Computed values

Task: estimate the r2SCAN+rVV10 result for FeMoSi2N4F2 (Cm, monoclinic) (remark: the magnetic order is undecided).
Answer: maximum on-site magnetic moment 3.47 Bohr magnetons, μ_0M_s 0.00 T and lowest energy among non-FM spin configurations, referenced to FM -1 meV per magnetic atom

Task: estimate the r2SCAN result for GaRuO4 (P21/c).
Answer: maximum on-site magnetic moment 1.40 Bohr magnetons, μ_0M_s 0.00 T and lowest energy among non-FM spin configurations, referenced to FM -153 meV per magnetic atom

Task: estimate the r2SCAN+U result for Zr2MoO6 (P-1, triclinic) (remark: the magnetic order is undecided).
Answer: maximum on-site magnetic moment 1.15 Bohr magnetons, μ_0M_s 0.23 T and lowest energy among non-FM spin configurations, referenced to FM 0.0 meV per magnetic atom

Q: What does r2SCAN give for Co16Ni13 (I-43m, cubic)?
A: The maximum on-site magnetic moment is 2.02 Bohr magnetons, the μ_0M_s is 1.44 T, the absolute spin polarisation at the Fermi level is 69 % and the lowest energy among non-FM spin configurations, referenced to FM is 81 meV per magnetic atom.

Task: estimate the HSE06 result for BiMoO4 (Pna2_1, orthorhombic).
Answer: maximum on-site magnetic moment 0.45 Bohr magnetons and μ_0M_s 0.14 T

Task: estimate the r2SCAN+rVV10 result for TiTa2Se4 (C2/m) (remark: the magnetic order is undecided).
Answer: maximum on-site magnetic moment 1.01 Bohr magnetons, μ_0M_s 0.11 T, absolute spin polarisation at the Fermi level 33 % and lowest energy among non-FM spin configurations, referenced to FM 5 meV per magnetic atom

Q: What does r2SCAN give for Fe2Co2NiAl5 (R-3m, rhombohedral) (remark: the magnetic order is undecided)?
A: The maximum on-site magnetic moment is 0.28 Bohr magnetons, the μ_0M_s is 0.00 T, the absolute spin polarisation at the Fermi level is 0.00 % and the lowest energy among non-FM spin configurations, referenced to FM is 0.0 meV per magnetic atom.

When Sr2TmRuO6 (P21/c) is measured, the ordered moment is 1.5 μB (for Ru, at 10 K, by neutron diffraction, on a powder).
Task: estimate the r2SCAN result for double perovskite Sr2TmRuO6 (remark: 4f moments left out).
Answer: maximum on-site magnetic moment 1.59 Bohr magnetons, μ_0M_s 0.00 T and lowest energy among non-FM spin configurations, referenced to FM -41 meV per magnetic atom

Task: estimate the r2SCAN+U result for BaCuFeF6 (P-1) (remark: the magnetic order is undecided).
Answer: maximum on-site magnetic moment 4.05 Bohr magnetons, μ_0M_s 0.05 T, absolute spin polarisation at the Fermi level 27 % and lowest energy among non-FM spin configurations, referenced to FM -11 meV per magnetic atom

Task: estimate the r2SCAN result for Pa2CrSi2 (C2/m, monoclinic).
Answer: maximum on-site magnetic moment 2.75 Bohr magnetons, μ_0M_s 0.00 T, absolute spin polarisation at the Fermi level 0.00 % and lowest energy among non-FM spin configurations, referenced to FM -105 meV per magnetic atom

Q: What does r2SCAN+U give for Ca3InV4(PO4)8 (Cm) (remark: the magnetic order is undecided)?
A: The maximum on-site magnetic moment is 1.46 Bohr magnetons, the μ_0M_s is 0.10 T and the lowest energy among non-FM spin configurations, referenced to FM is 0.0 meV per magnetic atom.

Q: What does optB86b-vdW give for TiTl2 (C2/m, monoclinic)?
A: The maximum on-site magnetic moment is 0.98 Bohr magnetons, the μ_0M_s is 0.00 T, the absolute spin polarisation at the Fermi level is 0.00 % and the lowest energy among non-FM spin configurations, referenced to FM is -39 meV per magnetic atom.

Q: What does r2SCAN+U give for AuCrF3 (P-1, triclinic) (remark: the magnetic order is undecided)?
A: The maximum on-site magnetic moment is 2.51 Bohr magnetons, the μ_0M_s is 0.01 T, the absolute spin polarisation at the Fermi level is 12 % and the lowest energy among non-FM spin configurations, referenced to FM is -5 meV per magnetic atom.

Task: estimate the r2SCAN result for CaCoCrVSe6 (Cm, monoclinic) (remark: the magnetic order is undecided).
Answer: maximum on-site magnetic moment 2.99 Bohr magnetons, μ_0M_s 0.24 T, absolute spin polarisation at the Fermi level 81 % and lowest energy among non-FM spin configurations, referenced to FM 0.0 meV per magnetic atom

Task: estimate the r2SCAN+D4 result for 1T-VS2 (P-3m1) (remark: the magnetic order is undecided).
Answer: maximum on-site magnetic moment 1.05 Bohr magnetons, μ_0M_s 0.22 T, absolute spin polarisation at the Fermi level 69 % and lowest energy among non-FM spin configurations, referenced to FM 3 meV per magnetic atom

Q: What does r2SCAN give for W4Cr5 (I4/mmm, tetragonal)?
A: The maximum on-site magnetic moment is 2.54 Bohr magnetons, the μ_0M_s is 0.00 T, the absolute spin polarisation at the Fermi level is 0.00 % and the lowest energy among non-FM spin configurations, referenced to FM is -154 meV per magnetic atom.

Task: estimate the r2SCAN result for C15 CaIr2 (Fd-3m).
Answer: maximum on-site magnetic moment 0.24 Bohr magnetons, μ_0M_s 0.10 T, absolute spin polarisation at the Fermi level 2 % and lowest energy among non-FM spin configurations, referenced to FM 5 meV per magnetic atom

Task: estimate the r2SCAN result for GdHf6NbO16 (P1, triclinic) (remark: the magnetic order is undecided).
Answer: maximum on-site magnetic moment 6.83 Bohr magnetons, μ_0M_s 0.29 T and lowest energy among non-FM spin configurations, referenced to FM 0.0 meV per magnetic atom

Task: estimate the HSE06 result for Mn2MoO6 (P-1, triclinic).
Answer: maximum on-site magnetic moment 3.26 Bohr magnetons, μ_0M_s 0.00 T and lowest energy among non-FM spin configurations, referenced to FM -36 meV per magnetic atom

Q: What does HSE06 give for lithium superoxide (Cccm, orthorhombic)?
A: The maximum on-site magnetic moment is 0.30 Bohr magnetons and the μ_0M_s is 0.00 T.

Q: What does r2SCAN give for Y2CuAl (Amm2, orthorhombic) (remark: the magnetic order is undecided)?
A: The maximum on-site magnetic moment is 0.11 Bohr magnetons, the μ_0M_s is 0.07 T and the absolute spin polarisation at the Fermi level is 27 %.

Task: estimate the r2SCAN result for SrNi5P2 (C2/m, monoclinic) (remark: the magnetic order is undecided).
Answer: maximum on-site magnetic moment 0.23 Bohr magnetons, μ_0M_s 0.08 T, absolute spin polarisation at the Fermi level 27 % and lowest energy among non-FM spin configurations, referenced to FM 1 meV per magnetic atom

Task: estimate the r2SCAN result for MgCo (P4/mmm, tetragonal).
Answer: maximum on-site magnetic moment 2.22 Bohr magnetons, μ_0M_s 0.67 T, absolute spin polarisation at the Fermi level 27 % and lowest energy among non-FM spin configurations, referenced to FM 7 meV per magnetic atom

Q: What does r2SCAN+U give for HgNi4O5 (P63/mmc)?
A: The maximum on-site magnetic moment is 1.67 Bohr magnetons, the μ_0M_s is 0.00 T and the lowest energy among non-FM spin configurations, referenced to FM is -79 meV per magnetic atom.